Computed values

LiHf2AsSe3 in P-1 | r2SCAN | density: 6.85 g/cm³ | cohesive energy: 4.91 eV/atom
TiCo7 in Fm-3m | r2SCAN | density: 8.44 g/cm³ | cohesive energy: 4.77 eV/atom | states at Fermi level: 0.49 per eV per atom
zirconium monotelluride in P-6m2 | PET-OMAD-S (machine-learned potential) | bulk modulus: 100 GPa
ScCuGa in Pnma | PBE | shear modulus: 54.3 GPa | Young's modulus: 137 GPa
KLaPt2S6 in C2/m | r2SCAN | volume: 27.2 Å³/atom
Cs2TiN2 in Ibam | r2SCAN+rVV10 | lowest optical vibration at Γ: 32 cm⁻¹ | highest vibration at Γ, with the longitudinal shift: 690 cm⁻¹
ordered In0.25Ga0.75Se in P21/m | PBE+D3(BJ) | hole mass (harmonic mean over directions): 0.191 m_e | shear modulus (Hill average): 17.28 GPa | Young's modulus (Hill average): 43.37 GPa | Poisson's ratio (Hill average): 0.255
ScGaN2 in R-3m, +2% biaxial strain in the (0001) plane | PBEsol on HSE06 bands with spin–orbit coupling (remark: doubtful) | electron mobility at 300 K (mean over directions): 233.8 cm²/(V s) | electron mobility at 300 K (in the strained plane, on average): 228.1 cm²/(V s) | electron mobility at 300 K (normal to the strained plane): 245.1 cm²/(V s) | hole mobility at 300 K (mean over directions): 104.8 cm²/(V s) | hole mobility at 300 K (in the strained plane, on average): 39.14 cm²/(V s) | hole mobility at 300 K (normal to the strained plane): 236.0 cm²/(V s)
cubic perovskite CsCaBr3 in Pm-3m | r2SCAN+rVV10 | volume: 36.2 Å³/atom
GaAl2N3 in P3m1, -1% (0001) biaxial strain | LDA | theoretical smallest direct gap: 3.073 eV; vs measured: GaAl2N3 (alloy, P63mc): band gap 4.87 eV (film, optical transmittance and reflectance)
CsFeF4 in P4/nmm | r2SCAN+U fit to orders | magnon bandwidth by the fit to orders: 38 meV | Curie-Weiss temperature by the fit to orders: -383 K | magnon speed by the fit to orders: 15.8 km/s | mean-field Néel temperature by the fit to orders: 369 K; vs measured: CsFeF4 (α): Curie-Weiss temperature -390 K (high-temperature fit)
LuSeBr in Pmmn | r2SCAN+D4 | holes' least distance to the next band, among the states near their edge: 0.11 eV | hole mass in the lightest direction: 0.34 mₑ | holes' distance to the next band at their edge: 0.17 eV | ratio of the heaviest to the lightest electron mass within the layers: 3.0 | electron mass in the lightest direction within the layers: 0.42 mₑ
ordered AuBr0.5Cl0.5 in Pmma | HSE06 | theoretical band gap: 2.50 eV
(100)-oriented Ga2AlSb3 surface in Imm2, 4.4 Å thick film | HSEsol | surface electron affinity: 3.68 eV
LaRhSi3 in I4mm | PBE | density of states within about 0.2 eV of the Fermi level: 0.361 states/eV per atom
RbPdAuCl4 in P21/c | r2SCAN | density: 4.51 g/cm³ | energy above competing phases: 37 meV/atom | cohesive energy: 2.95 eV/atom
KZrSe2 in P63/mmc | r2SCAN | volume: 25.5 Å³/atom
Ti2NbAl5 in P4/mmm | r2SCAN | lowest optical phonon at the zone centre (negative if imaginary): 139.3 cm⁻¹
Pd2Be11 in R3m | r2SCAN | formation energy: -0.26 eV/atom
Li7Y3Ag2P6 in P31m | r2SCAN+rVV10 | formation energy: -1.03 eV/atom
zirconium nitride in P63/mmc, nonmagnetic calculation | r2SCAN | formation energy: -1.81 eV/atom; vs measured: ZrN (Fm-3m): formation enthalpy -365.5 kJ/mol (298 K)
LuAu in Cmcm | r2SCAN | density: 13.90 g/cm³ | energy above competing phases: -90 meV/atom | cohesive energy: 4.81 eV/atom | states at Fermi level: 0.68 per eV per atom
Hf4N5 in I4/m, wavelength: 633, thickness: 10 | PBE, for the best-conducting or the mean polarisation | energy of the lowest plasmon for the best-conducting or the mean polarisation: 1.44 eV
YAg2 in I4/mmm, Ta substituting for Y, 1 in 9 | LDA | density of states within about 0.4 eV of the Fermi level: 0.407 states/eV per atom